Simulation summary

Task: estimate the PBEsol+DMFT at 600 K with a fixed double counting, paramagnetic result for 1T-cobalt ditelluride (double counting: fixed, kelvin: 600).
Answer: calculated paramagnetic-phase band gap from dynamical mean-field theory 0.0 eV, mass renormalisation factor within DMFT 1.20, Sommerfeld parameter γ per f.u. in dynamical mean-field theory (DMFT) 3.8 mJ/(mol K²), maximum persistent local moment μ_loc (one Cartesian component, paramagnetic DMFT) 0.10 μB and largest DMFT instantaneous local moment m_inst along the spin quantisation axis 1.32 μB
As measured, CoTe2 (Pnnm) has a band gap of 0 eV (a metal, no gap) and a Sommerfeld coefficient of 12.45 mJ/(mol K²) (below 7 K, from the heat capacity, on a single crystal).

Q: What does DFT (r2SCAN) give for TaNi4Ag in F-43m?
A: The energy above the convex hull is 99 meV atom⁻¹, the cohesive energy E_c is 5.03 eV/atom, the N(E_F) is 0.64 per eV per atom, the bare Sommerfeld coefficient is 9.00 mJ/(mol K²), the volumetric mass density is 11.73 g/cm^3 and the energy of formation including the spin-orbit interaction is -0.129 eV/atom.

Task: estimate the DFT (r2SCAN) result for SrLaPt2Zn2 in P-3m1.
Answer: energy above the convex hull 7 meV atom⁻¹, cohesive energy E_c 4.21 eV/atom, N(E_F) 0.72 per eV per atom, bare Sommerfeld coefficient 10.20 mJ/(mol K²), volumetric mass density 8.97 g/cm^3 and energy of formation including the spin-orbit interaction -0.844 eV/atom

Task: estimate the DFT (r2SCAN) result for K2GdF5 in Pnma.
Answer: C_V at 50 K 46.4 J/(mol K), C_V at 100 K 107.2 J/(mol K), C_V at 200 K 163.2 J/(mol K), C_V at 298 K 180.8 J/(mol K), C_V at 600 K 194.4 J/(mol K) and C_V at 1000 K 197.6 J/(mol K)

Task: estimate the PBEsol+DMFT result for TiPtAu in P4/nmm.
Answer: γ_el 3.447 mJ/(mol K²)

Q: What does DFT (r2SCAN) give for Nb3Al2 in P4/mbm?
A: The energy above the convex hull is 36 meV atom⁻¹, the cohesive energy E_c is 5.63 eV/atom, the N(E_F) is 0.37 per eV per atom, the bare Sommerfeld coefficient is 4.30 mJ/(mol K²) and the volumetric mass density is 6.46 g/cm^3.

Task: estimate the DFT (r2SCAN) result for TiTaNb2Mo in P2_1/m.
Answer: energy above the convex hull 23 meV atom⁻¹, cohesive energy E_c 6.28 eV/atom, N(E_F) 1.04 per eV per atom, bare Sommerfeld coefficient 12.30 mJ/(mol K²), volumetric mass density 9.85 g/cm^3 and energy of formation including the spin-orbit interaction -0.061 eV/atom

Q: What does DFT (r2SCAN) give for Mg8Ni4B in Fd-3m?
A: The energy above the convex hull is 0.0 meV atom⁻¹, the cohesive energy E_c is 3.13 eV/atom, the N(E_F) is 0.29 per eV per atom, the bare Sommerfeld coefficient is 9.0 mJ/(mol K²) and the volumetric mass density is 3.50 g/cm^3.

Task: estimate the DFT (r2SCAN) result for Ca4PdAg3 in P4/mmm.
Answer: energy above the convex hull 28 meV atom⁻¹, cohesive energy E_c 3.01 eV/atom, N(E_F) 0.58 per eV per atom, bare Sommerfeld coefficient 11.04 mJ/(mol K²) and volumetric mass density 5.08 g/cm^3

Q: What does DFT (PBEsol) give for Pt2AgGa in P4/mmm?
A: The lowest zone-center optical phonon frequency (negative if imaginary) is 68.72 cm-1, the orientation-averaged linear thermal expansion coefficient α_L(300 K) is 11.47 ppm/K, the thermodynamic Grüneisen parameter γ_th at room temperature is 2.470, the C_P(T = 300 K) is 99.32 J/(mol K) and the S at 298.15 K is 157.52 J/(mol K).

Q: What does DFT (r2SCAN) give for Ca3Cr3N5 in P-1?
A: The 50 K vibrational entropy is 12 J/(mol K), the 100 K vibrational entropy is 52 J/(mol K), the 200 K vibrational entropy is 145 J/(mol K), the 298 K vibrational entropy is 224 J/(mol K), the 600 K vibrational entropy is 394 J/(mol K) and the 1000 K vibrational entropy is 528 J/(mol K).

Task: estimate the DFT (r2SCAN) result for ZnSiP in C2/m.
Answer: energy above the convex hull 67 meV atom⁻¹, cohesive energy E_c 3.38 eV/atom, N(E_F) 0.009 per eV per atom, bare Sommerfeld coefficient 0.06 mJ/(mol K²) and volumetric mass density 3.61 g/cm^3

Task: estimate the PBEsol+DMFT result for Ta2V3Ni in R-3m.
Answer: γ_el 18.438 mJ/(mol K²)

Task: estimate the DFT (r2SCAN) result for Ti6VNi5 in P2/m.
Answer: energy above the convex hull 49 meV atom⁻¹, cohesive energy E_c 4.96 eV/atom, N(E_F) 0.81 per eV per atom, bare Sommerfeld coefficient 22.9 mJ/(mol K²) and volumetric mass density 6.37 g/cm^3

Task: estimate the DFT (r2SCAN) result for CuAl in which platinum replaces 1 of 10 copper atoms.
Answer: relative volume change upon formation from the pure elements 0.408 %, formation energy relative to the pure elements -0.333 eV/atom and energy with respect to the most stable combination of other phases 0.013 eV/atom

Q: What does PBEsol+DMFT give for Ni7Ir in P4/mmm?
A: The γ_el is 93.60 mJ/(mol K²).